| formula | space group | case | theory | remark | result | measured |
|---|---|---|---|---|---|---|
| ZrTaC2 | P-6m2, #187 | - | LDA | - | density of states within about 0.2 eV of the Fermi level 0.689 states/eV per atom; mean Fermi velocity 3.224 10⁵ m/s | - |
| VWN | R3m, #160 | - | r2SCAN | - | density of states within about 0.2 eV of the Fermi level 0.583 states/eV per atom; mean Fermi velocity 3.242 10⁵ m/s; Drude plasma energy (mean over directions) 3.955 eV; Drude plasma energy (in the basal plane) 3.904 eV; Drude plasma energy (along c) 4.054 eV; resistivity times mean free path, ρλ (mean over directions) 10.75 10⁻¹⁶ Ω m² | - |
| VWC | I-4m2, #119 | - | PBEsol | - | density of states within about 0.2 eV of the Fermi level 0.655 states/eV per atom; shear modulus (Hill average) 139.0 GPa; Young's modulus (Hill average) 351.4 GPa; elastic constant C11 613.5 GPa; elastic constant C12 132.2 GPa; elastic constant C13 151.7 GPa | - |
| NbC | P-6m2, #187 | in the unit cell of MoC | PBEsol | - | density of states within about 0.2 eV of the Fermi level 0.670 states/eV per atom; mean Fermi velocity 4.372 10⁵ m/s; Drude plasma energy (mean over directions) 6.142 eV; Drude plasma energy (in the basal plane) 6.088 eV; Drude plasma energy (along c) 6.248 eV; resistivity times mean free path, ρλ (mean over directions) 6.515 10⁻¹⁶ Ω m² | - |
| YAg2Sn | Fm-3m | on the lattice of YPd2Sn | LAK | - | density of states within about 0.2 eV of the Fermi level 0.276 states/eV per atom | - |
| Li | Im-3m, #229 | -4.5% equibiaxial strain in (001), other strain components zero | PBEsol | - | density of states within about 0.2 eV of the Fermi level 0.473 states/eV per atom; mean Fermi velocity 8.260 10⁵ m/s; Drude plasma energy (mean over directions) 6.920 eV; Drude plasma energy (in the basal plane) 6.938 eV; Drude plasma energy (along c) 6.885 eV; resistivity times mean free path, ρλ (mean over directions) 8.846 10⁻¹⁶ Ω m² | unstrained Li (Im-3m): plasma energy = 6.4 eV (Drude fit to optical data), plasma energy = 6.4 eV (by fitting optical data) |
| rock-salt ScN | Fm-3m, #225 | +2.25% biaxial strain parallel to (001) | PW91 | - | density of states within about 0.2 eV of the Fermi level 0.019 states/eV per atom; energy relative to the unstrained cell 14.13 meV/atom; mean in-plane stress, positive in tension 8.536 GPa | - |
| CuSnS2 | P4mm, #99 | 2D sheet, 2 monolayers | rev-vdW-DF2 | doubtful: the k-mesh, or the interpolation on it, may be too coarse | density of states within about 0.2 eV of the Fermi level 0.399 states/eV per atom | - |
| WVCN | P3m1, #156 | - | r2SCAN | - | density of states within about 0.2 eV of the Fermi level 0.165 states/eV per atom; mean Fermi velocity 2.953 10⁵ m/s; Drude plasma energy (mean over directions) 1.949 eV; Drude plasma energy (in the basal plane) 2.009 eV; Drude plasma energy (along c) 1.825 eV; resistivity times mean free path, ρλ (mean over directions) 40.60 10⁻¹⁶ Ω m² | - |
| AuLi3 | Fm-3m, #225 | ε_[001] = -1.5%, uniaxial | LDA | - | density of states within about 0.2 eV of the Fermi level 0.326 states/eV per atom; mean Fermi velocity 7.280 10⁵ m/s; energy relative to the unstrained cell 0.039 meV/atom; uniaxial stress, positive in tension -0.065 GPa | - |
| B32 AlLi | - | ε_[111] = -3%, uniaxial | PBEsol | - | density of states within about 0.2 eV of the Fermi level 0.174 states/eV per atom; mean Fermi velocity 5.669 10⁵ m/s; Drude plasma energy (mean over directions) 3.232 eV; Drude plasma energy (along c) 2.613 eV; resistivity times mean free path, ρλ (mean over directions) 31.16 10⁻¹⁶ Ω m²; resistivity times mean free path, ρλ (in the basal plane) 25.75 10⁻¹⁶ Ω m² | - |
| O1-TiLiS2 | - | +1.6% biaxial strain parallel to (11-20) | PBEsol | - | density of states within about 0.2 eV of the Fermi level 0.496 states/eV per atom; mean Fermi velocity 3.838 10⁵ m/s; Drude plasma energy (mean over directions) 3.819 eV; resistivity times mean free path, ρλ (mean over directions) 14.52 10⁻¹⁶ Ω m²; energy relative to the unstrained cell 3.776 meV/atom; mean in-plane stress, positive in tension 2.384 GPa | - |